Computed values

Calculations on orthorhombic Sb2Se3 (space group Pnma) with HSE06+D3 yield a lowest optical phonon at the zone centre (negative if imaginary) of 15.09 cm⁻¹.
Calculations on Ta₄ZrRh intermetallic (space group P4/mmm, tetragonal) with DFT-PBEsol yield a lowest optical phonon at the zone centre (negative if imaginary) of 67.17 cm⁻¹, a resistivity from phonons at 300 K (in the basal plane) of 28.96 μΩ cm, a resistivity from phonons at 300 K (along c) of 51.95 μΩ cm, an electron-phonon coupling constant λ of 0.871 and an electrons' mean free path at 300 K of 2.720 nm.
Calculations on ScBi₂S₄Br (space group C2/m, monoclinic) with PET-MAD-S 1.6 (machine-learned potential) yield a lowest optical phonon at the zone centre (negative if imaginary) of 38.62 cm⁻¹.
Calculations on Sn₃Si₆C (space group Imm2, orthorhombic) (2 GPa) with DFT-PBEsol yield a lowest optical phonon at the zone centre (negative if imaginary) of 51.08 cm⁻¹.
With DFT-PBEsol, we obtain for TiPtAl intermetallic (space group P6₃/mmc, hexagonal) (under uniaxial strain of -1.2% in the [11-20] direction) a lowest optical phonon at the zone centre (negative if imaginary) of 80.21 cm⁻¹.
With DFT-PBEsol, we obtain for Pb2Ti3O8 (space group C2/m) a lowest optical phonon at the zone centre (negative if imaginary) of 73.10 cm⁻¹, a mean electronic relative permittivity of 6.386 and a long-wavelength refractive index (mean over directions) of 2.527.
Calculations on YZn3Al2 (space group P6/mmm) with PET-OMat-S (machine-learned potential) yield a lowest optical phonon at the zone centre (negative if imaginary) of 39.09 cm⁻¹.
Calculations on Sc₂Ni₂Si (scandium nickel silicide) (space group Immm, orthorhombic) (biaxially strained by -1.5% in the (001) plane) with DFT-PBEsol yield a lowest optical phonon at the zone centre (negative if imaginary) of 161.5 cm⁻¹.
With DFT (r2SCAN), we obtain for B₄P₃Sb (space group Amm2, orthorhombic) (under uniaxial strain of +1.5% in the [001] direction) a lowest optical phonon at the zone centre (negative if imaginary) of 138.6 cm⁻¹, a mean lattice thermal conductivity at 300 K of 148.3 W/(m K) and a mean lattice thermal conductivity at 300 K with a single isotope of each element of 167.3 W/(m K).
With DFT (r2SCAN), we obtain for CaZr2Co2 (space group I4/mmm) a lowest optical phonon at the zone centre (negative if imaginary) of 114.2 cm⁻¹.
Calculations on Zr2PdSb3 (space group P-4m2) with DFT-PBEsol yield a lowest optical phonon at the zone centre (negative if imaginary) of 63.80 cm⁻¹.
Calculations on spinel ZnGa2O4 (space group Fd-3m) (-1.5% uniaxial strain along [111], other dimensions held) with r2SCAN+D3(BJ)-ATM yield a lowest optical phonon at the zone centre (negative if imaginary) of 132.5 cm⁻¹, a mean electronic relative permittivity of 3.808, a long-wavelength refractive index (mean over directions) of 1.952 and a birefringence (extraordinary less ordinary index) of -0.011. Experiment gives unstrained ZnGa2O4 (Fd-3m) an electronic permittivity of 3.78 (single crystal, infrared ellipsometry). Experiment gives unstrained ZnGa2O4 (spinel, Fd-3m) a refractive index of 1.948 (single crystal, at 600 nm, ellipsometry).
With PET-OMat-S (machine-learned potential), we obtain for Ga2TeS (space group R3m) a lowest optical phonon at the zone centre (negative if imaginary) of 54.41 cm⁻¹.
Calculations on Y₂InAlS₆ (yttrium indium aluminum sulfide) (space group R3, rhombohedral) with DFT-PBEsol yield a lowest optical phonon at the zone centre (negative if imaginary) of 76.45 cm⁻¹, a mean electronic relative permittivity of 7.647, a long-wavelength refractive index (mean over directions) of 2.765 and a birefringence (extraordinary less ordinary index) of -0.001.
Calculations on Sr₂NbSnO₆ (strontium niobium tin oxide) (space group I4/m, tetragonal) with PET-OMat-S (machine-learned potential) yield a lowest optical phonon at the zone centre (negative if imaginary) of -81.84 cm⁻¹.
With rev-vdW-DF2, we obtain for L12 TiIr₃ (space group Pm-3m, cubic) (biaxially strained by +2% in the (001) plane) a lowest optical phonon at the zone centre (negative if imaginary) of 117.9 cm⁻¹.